r²SCAN with spin-orbit coupling predicts that monoclinic zinc gallium tin phosphide (ZnGaSnP₃) (space group Cm, No. 8) has a valence-band-edge spin splitting calculated with r²SCAN of 0.000 meV, a Rashba parameter at the VBM (r2SCAN) of 0.06 eV Å, a proportion of spin along one axis at the top of the valence band (r2SCAN meta-GGA) of 93 %, an overall proportion of VBM spin polarization along one axis from r2SCAN of 92 % and a conduction-band-edge spin splitting calculated with r²SCAN of 2 meV. r²SCAN predicts that hexagonal europium silver antimonide (EuAgSb) (space group P6₃/mmc, No. 194) has a crystal density of 7.80 g/cm3, an energy relative to competing phases of -68 meV atom⁻¹, a cohesive energy E_c of 3.39 eV atom⁻¹ and a density of states at the Fermi energy of 0.13 per eV per atom. r²SCAN gives Pt3B (space group Cm) a crystal density of 18.21 g/cm3, a cohesive energy E_c of 6.03 eV atom⁻¹ and a density of states at the Fermi energy of 0.345 per eV per atom. GGA-PBE gives stishovite (silicon dioxide) a V/N of 8 Å³/atom. Experimentally, it has a volume of 7.75 Å³/atom (diffraction). r²SCAN gives half-Heusler HfCoBi (space group F-43m) a crystal density of 12.74 g/cm3, an energy relative to competing phases of -47 meV atom⁻¹ and a cohesive energy E_c of 4.78 eV atom⁻¹. SevenNet-l3i5 (machine-learned potential) gives rhombohedral dibarium nitride (space group R-3m, No. 166) (+2% biaxial strain in the (0001) plane) a lowest optical-branch frequency at the BZ center (negative for an imaginary mode) of 51.03 cm^-1. r²SCAN+rVV10 predicts that Zr2SnC MAX phase (space group P63/mmc) has a crystal density of 7.25 g/cm3, an energy relative to competing phases of -16 meV atom⁻¹, a cohesive energy E_c of 6.70 eV atom⁻¹ and a density of states at the Fermi energy of 0.38 per eV per atom. As measured, it has a density of 7.2 g/cm³ (theoretical density from lattice parameters). r²SCAN gives tetragonal potassium technetium sulfide (KTcS₄) (space group I4₁/a, No. 88) a direction-averaged hole mass m_h (harmonic mean) of 1.391 m₀. PBEsol+DMFT at 600 K with U = 6.7 eV and a fixed double counting predicts that tetragonal NiPd₃Zn intermetallic (space group I4mm, No. 107) (u: 6.7, double counting: fixed, kelvin: 600) has a proportion of states on the magnetic ions at the poorer edge of the DMFT band gap, defined as 0 if the gap is absent or set by a broad band of 0.0 %. r²SCAN predicts that monoclinic lanthanum tungsten nitride (space group C2/m, No. 12) has a crystal density of 6.21 g/cm3, an energy relative to competing phases of 100 meV atom⁻¹ and a cohesive energy E_c of 6.37 eV atom⁻¹. r²SCAN+rVV10 predicts that LiTiCl4 (space group I-4m2) has a crystal density of 2.53 g/cm3, an energy relative to competing phases of 69 meV atom⁻¹ and a cohesive energy E_c of 3.93 eV atom⁻¹. r²SCAN+rVV10 gives Cs2PdF6 (space group Fm-3m) a crystal density of 4.63 g/cm3, an energy relative to competing phases of -64 meV atom⁻¹ and a cohesive energy E_c of 3.65 eV atom⁻¹. r²SCAN+rVV10 gives monoclinic HgSeS₂ (space group C2, No. 5) an O₂ mass uptake (step 1) of 18.6 %. LDA (VWN) gives rhombohedral antimony (-0.5% uniaxial strain along [1-100]) (remark: doubtful) an average DOS within approximately ±0.2 eV of the Fermi level of 0.080 states/eV per atom. r²SCAN+rVV10 predicts that monoclinic CoPS₄ (space group C2/m, No. 12) has a V/N of 19 Å³/atom. PW91 predicts that rhombohedral Ti₂Pt₂GeSi (space group R3m, No. 160) (+1.6% biaxial strain in the (0001) plane) has a calculated band gap E_g of 0.7 eV. r²SCAN predicts that Nb2CBi2 (space group P-3m1) has a total magnetic moment per atom of 0.0 μB/atom. HSE gives rhombohedral calcium gallium phosphide (CaGa₂P₂) (space group R-3m, No. 166) a V/N of 21 Å³/atom. PBE0@PBE predicts that NaCl-type potassium iodide has a calculated smallest valence-to-conduction band gap at the same k-point of 5.731 eV. Measurements on it find a band gap of 6.3 eV (rocksalt, 80 K, direct, Γ15(3/2)-Γ1 interband threshold, optical absorption). HSE gives rhombohedral calcium platinum phosphide (Ca₄PtP₂) (space group R-3m, No. 166) a calculated band gap E_g of 0.6 eV. GGA-PBEsol predicts that CaC2-I (space group I4/mmm) (+0.5% uniaxial strain along [110]) (remark: without LO-TO splitting) has a highest Γ-point phonon frequency of 1862 cm^-1. In experiments on unstrained CaC2 (I4/mmm), the highest zone-centre phonon is 1858 cm⁻¹ (Raman). r²SCAN predicts that orthorhombic calcium palladium silicide (Ca₂Pd₂Si) (space group Fdd2, No. 43) has a total magnetic moment per atom of 0.0 μB/atom. r²SCAN predicts that rhombohedral calcium molybdenum oxide (Ca₃MoO₆) (space group R-3, No. 148) has a total magnetic moment per atom of 0.0 μB/atom. GGA-PBEsol predicts that rhombohedral zinc germanium nitride (space group R-3m, No. 166) (+0.5% biaxial strain in the (0001) plane) has a V/N of 10 Å³/atom. When unstrained ZnGeN2 (Pna21) is measured, the volume is 11.40 Å³/atom (diffraction).